Ac1 O2 P1 Pu1 (Cmcm) was studied in DFT-HSE06, where its computed least direct gap equals 0.85 eV.
NaCa2ReN4 (Pmn21) was studied in DFT-HSE06, where its computed least direct gap equals 3.94 eV, its computed band gap with spin-orbit coupling equals 3.78 eV and its computed least direct gap with spin-orbit coupling equals 3.87 eV.
YScO3 (Pnma) was studied in DFT-HSE06, where its computed least direct gap equals 6.34 eV.
bismuth selenobromide (Pnma) was studied in DFT-HSE06, where its computed least direct gap equals 2.36 eV, its computed band gap with spin-orbit coupling equals 1.47 eV and its computed least direct gap with spin-orbit coupling equals 1.52 eV. In experiments on it, the optical gap is 1.54 eV (light polarised E perpendicular to c). In experiments on BiSeBr (Pnma), the smallest direct gap is 1.54 eV (film, room-temperature photoluminescence peak).
α-Sr2CrO4 (I4/mmm) was studied in DFT-HSE06, where its computed least direct gap equals 2.39 eV. Experimentally, Sr2CrO4 (I4/mmm) has a band gap of 0.3 eV (film, in-plane optical conductivity).
CsKTl2Cl8 (I-4) was studied in DFT-HSE06, where its computed least direct gap equals 3.79 eV, its computed band gap with spin-orbit coupling equals 3.77 eV and its computed least direct gap with spin-orbit coupling equals 3.77 eV.
Cu1 K1 Na4 O2 S1 (P4/mmm) was studied in DFT-HSE06, where its computed least direct gap equals 3.26 eV and its computed band gap with spin-orbit coupling equals 3.06 eV.
Within DFT-HSE06, Cr1 O6 Pu1 Sr2 (P-1) is found to have a computed least direct gap of 2.52 eV.
Ag1 Au1 Cu1 Te6 Y3 (P3) was studied in DFT-HSE06, where its computed least direct gap equals 1.84 eV, its density equals 6.37 g/cm³ and its energy above competing phases equals 39 meV/atom.
Cs2 Hg1 Se2 (Pbam) was studied in DFT-HSE06, where its computed least direct gap equals 2.89 eV, its computed band gap with spin-orbit coupling equals 2.77 eV and its computed least direct gap with spin-orbit coupling equals 2.85 eV. When it is measured, the optical gap is 3.0 eV (at an unstated temperature, by diffuse reflectance, on a powder).
C20H24Br2N8O6S2 (P-1) was studied in DFT-HSE06, where its computed least direct gap equals 3.23 eV and its computed band gap with spin-orbit coupling equals 3.19 eV.
Within DFT-HSE06, C1 Se3 V3 (P21/m) is found to have a computed least direct gap of 0.10 eV.